First-principles data

MoTiN₂ in No. 160; DFT-PBEsol; D(E) averaged from about 0.2 eV below to about 0.2 eV above EF 0.538 states/eV per atom; Fermi velocity averaged over the Fermi surface 2.276 10⁵ m/s; elastic constant C11 212.9 GPa; elastic constant C12 209.8 GPa; elastic constant C13 250.5 GPa; elastic constant C33 403.1 GPa
NaYS₂ in No. 166, compare: mixture; DFT-PBEsol; volume calculated with the PBEsol functional 22.09 Å³ per atom; formation energy calculated with the PBEsol functional -1.896 eV atom⁻¹; vs experimental value: volume = 22.49 Å³/atom (302 K, diffraction)
Ac2Ni2Cl in P-6m2; DFT-PBEsol; square-wire resistivity ρ (w = 8 nm, T = 300 K) 60.7 micro-ohm cm
SrPbF4 in P4/nmm; r2SCAN+rVV10; crystallographic density Dx 6.22 g cm⁻³; E_compound − E_competing phases 7 meV per atom; cohesive energy of the solid 4.86 eV atom⁻¹
LiBF₄ in No. 82; DFT-r2SCAN; crystallographic density Dx 1.76 g cm⁻³; cohesive energy of the solid 5.04 eV atom⁻¹; vs experimental value: LiBF4 (P3121): density = 1.967 g/cm³
MgZnGe2O6 in R3; SevenNet-0 (machine-learned potential); modulus of rigidity (Hill average) 65.90 GPa; E_Hill 174.3 GPa; elastic constant C11 316.7 GPa; elastic constant C12 140.4 GPa; elastic constant C13 85.06 GPa; elastic constant C33 246.6 GPa
Sc₂TaBiO₈ in No. 82; r2SCAN+rVV10; electron band mass 1.26 m_0
RbMnCrTe₃ in No. 156; r2SCAN+rVV10 (remark: the magnetic order is undecided); maximum local magnetic moment 4.36 μ_B; saturation magnetization 0.54 T; absolute spin polarisation at the Fermi level 100 %; energy advantage of parallel spin alignment over the best alternative arrangement 0.5 meV per magnetic atom
Cs₃Sn₂Sb₂Br in No. 108; r2SCAN+rVV10; formation energy -0.8 eV atom⁻¹
SrPb in No. 63; DFT-PBEsol (remark: doubtful); Fermi velocity averaged over the Fermi surface 4.387 10⁵ m/s
Na₂PtBi in No. 216; DFT-r2SCAN; crystallographic density Dx 9.01 g cm⁻³; cohesive energy of the solid 2.85 eV atom⁻¹; total DOS at the Fermi energy 0.39 per eV per atom
SnS₂ in No. 186; DFT-PBE; formation energy -0.4 eV atom⁻¹; vs experimental value: SnS2 (P-3m1): formation enthalpy = -153.6 kJ/mol (298 K)
LiHoS₂ in No. 166; DFT-r2SCAN; crystallographic density Dx 4.87 g cm⁻³; E_compound − E_competing phases -59 meV per atom
NbMoTe₂Se₂ in No. 187; rev-vdW-DF2; total magnetic moment per atom 0.0 μB/atom
HfOCl₂ in No. 11; r2SCAN+rVV10; crystallographic density Dx 5.43 g cm⁻³; E_compound − E_competing phases 99 meV per atom; cohesive energy of the solid 5.74 eV atom⁻¹
Np₃Zr₃Ru₄Bi₂ in No. 123; DFT-PBE; mean atomic volume 21 Å³ per atom